{"compound": "K2TeO3", "space_group": "P63, #173", "method": "DFT-PBE", "density [g/cm³]": 3.31, "energy above competing phases [meV/atom]": 23, "cohesive energy [eV/atom]": 3.73}
{"compound": "YV4Fe8", "space_group": "I4/mmm, #139", "method": "DFT-r2SCAN", "calculated band gap [eV]": 0.0}
{"compound": "Pt", "space_group": "Fm-3m", "system": "+1.5% biaxial strain in the (001) plane", "method": "DFT-r2SCAN", "resistivity from phonons at 300 K (in the basal plane) [μΩ cm]": 10.82, "resistivity from phonons at 300 K (along c) [μΩ cm]": 11.25, "electron-phonon coupling constant λ": 0.746, "electrons' mean free path at 300 K [nm]": 4.837, "experiment": "unstrained Pt (Fm-3m): resistivity 10 μΩ cm (293 K), resistivity 10.6 μΩ cm (bulk), electron–phonon coupling constant 0.6 (empirical, from tunnelling, Tc and specific heat)"}
{"compound": "Na6Ge2O7", "space_group": "C2/c, #15", "method": "DFT-HSE06", "calculated band gap [eV]": 4.7}
{"compound": "Ta4FeGe", "space_group": "P4/mcc, #124", "method": "DFT-r2SCAN", "net moment [μB per atom]": 0.0}
{"compound": "AgTaO3", "space_group": "P-1", "method": "DFT-HSE06", "calculated least direct gap [eV]": 3.36}
{"compound": "half-Heusler ScNiSb", "method": "DFT-HSE06", "calculated band gap [eV]": 0.4, "experiment": "band gap 0.38 eV (Arrhenius fit of resistivity)"}
{"compound": "beta-MoSi2", "space_group": "P6222, #180", "method": "DFT-r2SCAN", "density [g/cm³]": 6.33, "energy above competing phases [meV/atom]": 30, "cohesive energy [eV/atom]": 5.43, "experiment": "density 6.32 g/cm³ (β, CrSi2 type)"}
{"compound": "Rb2CuTaS4", "space_group": "Fddd", "method": "DFT-HSE06", "calculated band gap [eV]": 3.4}
{"compound": "FeRuOsGa", "space_group": "F-43m, #216", "method": "DFT-r2SCAN", "largest atomic moment [μB]": 3.04, "magnetisation [T]": 0.00, "size of the spin polarisation at Fermi level [%]": 0.0, "lead of parallel spins over the best other order [meV per magnetic atom]": -34.3}
{"compound": "LiEuOs4P4", "space_group": "P4/mmm, #123", "method": "DFT-r2SCAN", "density [g/cm³]": 10.59, "energy above competing phases [meV/atom]": 19, "cohesive energy [eV/atom]": 5.61, "states at Fermi level [per eV per atom]": 0.36}
{"compound": "CsVO2", "space_group": "I-42d, #122", "method": "r2SCAN+U+rVV10", "density [g/cm³]": 4.88}
{"compound": "Zr2Cd", "space_group": "I4/mmm, #139", "method": "DFT-r2SCAN", "density [g/cm³]": 7.34, "energy above competing phases [meV/atom]": -6, "cohesive energy [eV/atom]": 4.28, "states at Fermi level [per eV per atom]": 0.87}
{"compound": "ordered Hf0.5Ti0.5O2", "space_group": "R-3m, #166", "method": "DFT-r2SCAN", "hole mass (harmonic mean over directions) [m_e]": 0.648}
{"compound": "rock-salt TbN", "method": "DFT-r2SCAN", "density [g/cm³]": 9.59, "energy above competing phases [meV/atom]": -324, "experiment": "density 9.566 g/cm³ (X-ray)"}
{"compound": "famatinite Cu3SbS4", "space_group": "I-42m, #121", "method": "DFT-r2SCAN", "density of states within about 0.2 eV of the Fermi level [states/eV per atom]": 0.139}
{"compound": "Rb3IrO4", "space_group": "I4/mmm, #139", "method": "DFT-PBE", "density [g/cm³]": 5.08, "cohesive energy [eV/atom]": 3.99}
{"compound": "hexagonal K3Sb", "method": "DFT-PBE", "mean electron mass [electron masses]": 0.11}
{"compound": "CdSnF4", "space_group": "Aem2, #39", "method": "r2SCAN+rVV10", "energy of formation [eV per atom]": -2.4}
{"compound": "(11-20) Ti2AlN MAX phase surface", "system": "7.5 Å thick film", "method": "DFT-r2SCAN", "calculated band gap [eV]": 0.0, "experiment": "bulk Ti2AlN (MAX phase, P63/mmc): band gap 0 eV (a metal, no gap)"}
{"compound": "HfSiC2", "space_group": "P-4m2", "method": "AM05", "volume [Å³ per atom]": 13}
{"compound": "ScOF", "space_group": "Fddd, #70", "method": "DFT-r2SCAN", "energy of formation [eV per atom]": -4.0}
{"compound": "Sr2Co2O5", "space_group": "Cc, #9", "method": "DFT-r2SCAN", "density [g/cm³]": 5.17, "cohesive energy [eV/atom]": 5.13}
{"compound": "Hf2MoHg", "space_group": "Fm-3m, #225", "system": "spin-restricted", "method": "DFT-r2SCAN", "bulk modulus [GPa]": 153}
{"compound": "ZrNbI4", "space_group": "Cm", "system": "wavelength: 633, thickness: 10", "method": "PBE+D3", "least plasma energy over polarisations [eV]": 0.13, "width of the clear window above the lowest plasmon [eV]": 0.15, "reflectance at 633 nm [%]": 34, "plasmonic quality −ε1/ε2 at 633 nm": 0.00, "lightness L*": 64, "redness a*": 2}
{"compound": "Ti2SnO5", "space_group": "Pmmn, #59", "method": "DFT-r2SCAN", "density [g/cm³]": 4.76, "energy above competing phases [meV/atom]": 127, "cohesive energy [eV/atom]": 6.07}
{"compound": "δ-AlO(OH)", "space_group": "Pmn21, #31", "method": "DFT-r2SCAN", "density [g/cm³]": 3.54, "energy above competing phases [meV/atom]": 26, "cohesive energy [eV/atom]": 5.37, "experiment": "density 3.533 g/cm³ (δ)"}
{"compound": "AlN", "space_group": "F-43m", "system": "on the lattice of GaN", "method": "DFT-PBEsol", "static permittivity": 9, "experiment": "AlN (F-43m): static permittivity 8.07 (film, from the ellipsometric dielectric function)"}
{"compound": "cooperite (PtS)", "method": "DFT-PBEsol", "calculated smallest direct gap [eV]": 0.456, "experiment": "band gap 1.4 eV (powder, diffuse reflectance)"}
{"compound": "LiCaFeAs2", "space_group": "P21/c", "method": "DFT-r2SCAN", "density [g/cm³]": 4.09, "energy above competing phases [meV/atom]": -3, "cohesive energy [eV/atom]": 3.63}
{"compound": "Y2SeBr3", "space_group": "Imm2", "method": "rev-vdW-DF2", "density [g/cm³]": 4.60, "energy above competing phases [meV/atom]": 129, "states at Fermi level [per eV per atom]": 0.55}
{"compound": "Ag3Zn3Ge2", "space_group": "Pmm2, #25", "system": "neutral zinc vacancy (VZn) (site 2 of 2), 32-atom host supercell", "method": "DFT-PBE", "mean outward shift of the defect site's first shell of neighbours [Å]": -0.057, "largest shift of a host atom [Å]": 0.253}